First-principles data

Sr2CrSnO6 (P4/mmm) by r²SCAN+U -> hole effective mass m_h* in the (001) plane 2.3 m_e
orthorhombic silver sulfate (Fddd, #70) by r²SCAN+rVV10 -> V/N 13.4 Å³ per atom [experimental value: volume = 13.40 Å³/atom (diffraction)]